Computed values

| compound | symmetry | system | functional | remark | result | experiment |
|---|---|---|---|---|---|---|
| rock-salt rubidium hydride (RbH) | Fm-3m | - | PBE | doubtful | linear CTE α_avg (300 K) 42.36 10⁻⁶/K; Grüneisen parameter at 300 K 1.220; isobaric heat capacity at 300 K 41.72 J/(mol K); entropy at 298.15 K 64.60 J/(mol K) | - |
| lithium fluoride (LiF) | - | - | PBE | - | linear CTE α_avg (300 K) 36.03 10⁻⁶/K; Grüneisen parameter at 300 K 1.787; isobaric heat capacity at 300 K 43.70 J/(mol K); entropy at 298.15 K 37.94 J/(mol K) | linear thermal expansion coefficient = 37 10⁻⁶/K (273 to 373 K), Grüneisen parameter = 1.58 (283 K), heat capacity = 41.6 J/(mol K) (298.15 K, evaluated compilation), standard entropy = 35.9 J/(mol K) (cubic, 298 K) |
| zinc-blende beryllium selenide (BeSe) | - | - | PBEsol | - | linear CTE α_avg (300 K) 6.806 10⁻⁶/K; Grüneisen parameter at 300 K 0.841; isobaric heat capacity at 300 K 39.56 J/(mol K); entropy at 298.15 K 43.20 J/(mol K) | - |
| rock-salt AgBr | Fm-3m | at 6 GPa | PET-OMAD-S (machine-learned potential) | - | linear CTE α_avg (300 K) 14.23 10⁻⁶/K; Grüneisen parameter at 300 K 1.746; isobaric heat capacity at 300 K 49.94 J/(mol K); entropy at 298.15 K 96.90 J/(mol K) | AgBr (Fm-3m) at ambient pressure: linear thermal expansion coefficient = 34.1 10⁻⁶/K (295 K, compiled room-temperature measurements), Grüneisen parameter = 2.05 (298 K); AgBr (bromargyrite, Fm-3m) at ambient pressure: standard entropy = 107.1 J/(mol K) (298 K); AgBr (cubic, Fm-3m) at ambient pressure: heat capacity = 52.38 J/(mol K) |
| LiScAl6 | Fm-3m | - | PBE | - | linear CTE α_avg (300 K) 16.04 10⁻⁶/K; Grüneisen parameter at 300 K 1.636; isobaric heat capacity at 300 K 185.36 J/(mol K); entropy at 298.15 K 200.16 J/(mol K) | - |
| rock-salt RbI | Fm-3m | - | PBEsol | - | linear CTE α_avg (300 K) 41.66 10⁻⁶/K; Grüneisen parameter at 300 K 1.624; isobaric heat capacity at 300 K 52.56 J/(mol K); entropy at 298.15 K 118.26 J/(mol K) | linear thermal expansion coefficient = 39.7 10⁻⁶/K (NaCl structure, 298 K, X-ray camera), Grüneisen parameter = 1.51 (NaCl structure, 298 K, thermal expansion data), heat capacity = 53.2 J/(mol K) (298.15 K, evaluated compilation), standard entropy = 118 J/(mol K) (cubic, 298 K) |
| rock-salt hafnium(IV) carbide (HfC) | Fm-3m | - | PBEsol | - | linear CTE α_avg (300 K) 5.355 10⁻⁶/K; Grüneisen parameter at 300 K 1.605; isobaric heat capacity at 300 K 37.90 J/(mol K); entropy at 298.15 K 38.84 J/(mol K) | linear thermal expansion coefficient = 6.59 10⁻⁶/K (fcc), heat capacity = 37.5 J/(mol K) (298 K), standard entropy = 41.173 J/(mol K) (298 K) |
| ZnCd3Te4 | P-43m | - | PBEsol | - | linear CTE α_avg (300 K) 6.022 10⁻⁶/K; Grüneisen parameter at 300 K 0.637; isobaric heat capacity at 300 K 194.88 J/(mol K); entropy at 298.15 K 366.88 J/(mol K) | - |
| ordered CuI₀.₂₅Br₀.₇₅ | P-43m | - | PBEsol | - | linear CTE α_avg (300 K) 12.27 10⁻⁶/K; Grüneisen parameter at 300 K 1.108; isobaric heat capacity at 300 K 49.00 J/(mol K); entropy at 298.15 K 88.40 J/(mol K); optical birefringence (extraordinary minus ordinary) 0.000 | - |
| cubic zinc(II) sulfide (ZnS) | - | - | PBE | - | linear CTE α_avg (300 K) 7.942 10⁻⁶/K; Grüneisen parameter at 300 K 0.886; isobaric heat capacity at 300 K 45.68 J/(mol K); entropy at 298.15 K 60.38 J/(mol K) | linear thermal expansion coefficient = 6.8 10⁻⁶/K (cubic, 300 K), Grüneisen parameter = -0.14 (zincblende, low-temperature limit, from thermal expansion), heat capacity = 45.8 J/(mol K) (cubic, 300 K), standard entropy = 57.7 J/(mol K) (cubic, 298 K) |
| B2 MgSc | - | - | PET-OMAD-S (machine-learned potential) | - | linear CTE α_avg (300 K) 16.02 10⁻⁶/K; Grüneisen parameter at 300 K 1.315; isobaric heat capacity at 300 K 47.68 J/(mol K); entropy at 298.15 K 64.22 J/(mol K) | - |
| wolfram (W) | - | - | PET-OMAD-S (machine-learned potential) | - | linear CTE α_avg (300 K) 5.177 10⁻⁶/K; Grüneisen parameter at 300 K 1.819; isobaric heat capacity at 300 K 24.00 J/(mol K); entropy at 298.15 K 33.81 J/(mol K) | linear thermal expansion coefficient = 4.5 10⁻⁶/K (298 K, CRC Handbook value), Grüneisen parameter = 1.62 (derived from expansion, compressibility and heat capacity), heat capacity = 24.5 J/(mol K) (bcc, 298 K), standard entropy = 32.6 J/(mol K) (298.15 K, evaluated compilation) |